With PBEsol, we obtain for Al3GaSb4 (P-43m) a Hill shear modulus of 29.35 GPa, a Hill-averaged Young's modulus of 74.43 GPa, a largest normal-mode wavenumber at the simulation cell's Brillouin-zone center of 327.8 cm-1, an alloy formation enthalpy from the F-43m parent compounds GaSb and AlSb of 3.067 meV atom⁻¹, a ν (Hill average) of 0.268 and an empirically estimated Vickers hardness of 4.432 GPa.
With r²SCAN+rVV10, we obtain for BaCuS3Tb (Cmcm) a mean atomic volume of 22.9 Å³ per atom.
Calculations on BaLiP (P63/mmc) with r²SCAN yield a density ρ of 3.78 g/cm³, an energy above the convex hull of competing phases of -40 meV atom⁻¹ and a cohesive energy (E_coh) of 3.44 eV per atom.
With a switching path (energies and Berry phases in r²SCAN), we obtain for AlF5Sn (P21) an intrinsic coercive field of 43.4 MV/cm.
With HSE06, we obtain for manganic chloride (C2/m) a calculated minimum direct band gap of 2.28 eV.
Calculations on Na2Sn2O3 (P1) with r²SCAN yield a density ρ of 4.43 g/cm³, an energy above the convex hull of competing phases of 112 meV atom⁻¹ and a cohesive energy (E_coh) of 3.99 eV per atom.
Calculations on Cl7Cu4Sc (F-43m) (non-spin-polarized) with r²SCAN+U yield a heat of formation of -1.16 eV per atom.
With PBEsol, we obtain for HgO2Sr (R-3m) (-0.75% (0001) biaxial strain) a mean atomic volume of 19.7 Å³ per atom. When unstrained HgO2Sr (P3221) is measured, the volume is 20.14 Å³/atom (diffraction).
With LDA, we obtain for hexagonal zinc telluride (P63mc) a calculated Eg^dir of 1.327 eV. In experiments on ZnTe (P63mc), the band gap is 2.3 eV (nanostructure, micro-photoluminescence of single nanowires at room temperature).
With PET-MAD-S 1.6 (machine-learned potential), we obtain for AgAlTi2 (P3m1) a minimum optical phonon frequency ω_min at the Γ point (imaginary modes negative) of 63.28 cm-1.
Calculations on caesium silver bismuth bromide (Fm-3m) (pressure: 3 GPa) with PBE yield a calculated energy band gap of 1.11 eV. As measured, Cs2AgBiBr6 (double perovskite, Fm-3m) at ambient pressure has a band gap of 1.95 eV (diffuse reflectance).
Calculations on ZrAl2Si (I4/mmm) with r²SCAN yield a heat of formation of -0.47 eV per atom.
With PBEsol, we obtain for AlBN2 (P3m1) (-2.25% strain along [1-100], no Poisson relaxation) an average nearest-neighbor distance ⟨dNN⟩ of 1.625 Å, a shortest center-to-vertex distance in the N coordination polyhedron of 1.515 Å and a longest N bond length in the first coordination shell of 1.882 Å.
With PBEsol, we obtain for lanthanum monohydride (P63/mmc) a density of electronic states g(E) within roughly 0.2 eV on either side of the Fermi level of 0.673 states/eV per atom, a Fermi-surface average of vF of 3.307 10⁵ m/s, an orientationally averaged unscreened plasma frequency of 3.755 eV, an ab-plane unscreened plasma frequency of 3.812 eV, an unscreened plasma frequency along c of 3.637 eV and a bulk resistivity × MFP, directional mean of 13.75 10⁻¹⁶ Ω m².
With revPBE, we obtain for the (110) surface of RhNiAl2 (P4/mmm) (4.2 Å film) a work function Φ of 4.53 eV.
Calculations on B5H9La4O10 (C2) with HSE06 yield a heat of formation of -1.97 eV per atom.
With PBE, we obtain for BLi4Si (R-3m) a density ρ of 1.43 g/cm³, a cohesive energy (E_coh) of 3.01 eV per atom and a DOS at EF of 0.21 per eV per atom.
With HSE06, we obtain for the (001) surface of CrGeTe2 (Pnnm) (8.1 Å film) a largest atomic spin magnetic moment of 3.927 Bohr magnetons.
With PBEsol+D3(BJ), we obtain for a sheet of hexagonal GaTe (P63/mmc) (2 layers) a valence band maximum below the vacuum level of 4.67 eV. Experimentally, GaTe (C2/m) has a surface ionisation energy of 4.95 eV.
With r²SCAN, we obtain for Ga3O7Sb (R-3c) a total magnetic moment per atom of 0.00 μB/atom.
With r²SCAN, we obtain for InTh3 (Pm-3m) a total magnetic moment per atom of 0.00 μB/atom.
With r²SCAN with the coupling to phonons, we obtain for Au2Pd (I4/mmm) an electronic specific heat coefficient γ calculated with r2SCAN of 3.13 mJ/(mol K²).
With r²SCAN, we obtain for zinc-blende cadmium(II) telluride (pressure: 2 GPa) a calculated Eg^dir of 1.318 eV. As measured, CdTe (F-43m) at ambient pressure has a band gap of 1.44 eV.
Calculations on FeO8S2Tl (P-3) with r²SCAN yield a density ρ of 4.41 g/cm³ and a cohesive energy (E_coh) of 4.45 eV per atom.
With r²SCAN, we obtain for CeCdV2O8 (I-4m2) a density ρ of 4.95 g/cm³, an energy above the convex hull of competing phases of -12 meV atom⁻¹ and a cohesive energy (E_coh) of 5.76 eV per atom.
With PBEsol, we obtain for willemite-II trisilicon tetranitride (I-43d) a heat of formation of -1.17 eV per atom. When Si3N4 (phase not stated) is measured, the formation enthalpy is -787.8 kJ/mol (298.15 K).
Calculations on half-Heusler MnPtSb with r²SCAN yield a maximum local magnetic moment of 4.12 Bohr magnetons, a magnetization of 0.81 T, an absolute DOS spin polarization at EF of 43 % and an energy advantage of parallel spin alignment over the best alternative arrangement of 125 meV per magnetic atom. Experiment gives it an ordered moment of 4.02 μB (half-Heusler, for Mn, spin moment only, XMCD sum rules) and a saturation magnetisation of 0.691 T (bulk value, approximate).
With r²SCAN, we obtain for sodium borofluoride (Pmn21) a total magnetic moment per atom of 0.00 μB/atom.
Calculations on Mg7Sc (Im-3m) with r²SCAN yield a frequency of the softest optical mode at the Brillouin-zone center of -12 cm-1 and a highest zone-centre vibrational wavenumber excluding the longitudinal-optical (LO) shift of 264 cm-1.
Calculations on Ga2In2SSe3 (P3m1) (+2% (0001) biaxial strain, out-of-plane dimension fixed) with r²SCAN+D3(BJ) yield a directional harmonic mean hole mass ⟨1/mh*⟩⁻¹ of 0.441 m0, an elastic strain energy of 6.883 meV atom⁻¹ and an average in-plane stress (σxx + σyy)/2 (tensile > 0) of 2.046 GPa.
With PBEsol, we obtain for SbTa2Ti3 (P4/mmm) a density ρ of 9.98 g/cm³ and a DOS at EF of 1.04 per eV per atom.
Calculations on L21 Cu2InMn with PBE yield a density ρ of 8.26 g/cm³, an energy above the convex hull of competing phases of 95 meV atom⁻¹, a cohesive energy (E_coh) of 3.23 eV per atom and a DOS at EF of 0.36 per eV per atom. In the lab, it shows a density of 8.24 g/cm³ (Heusler).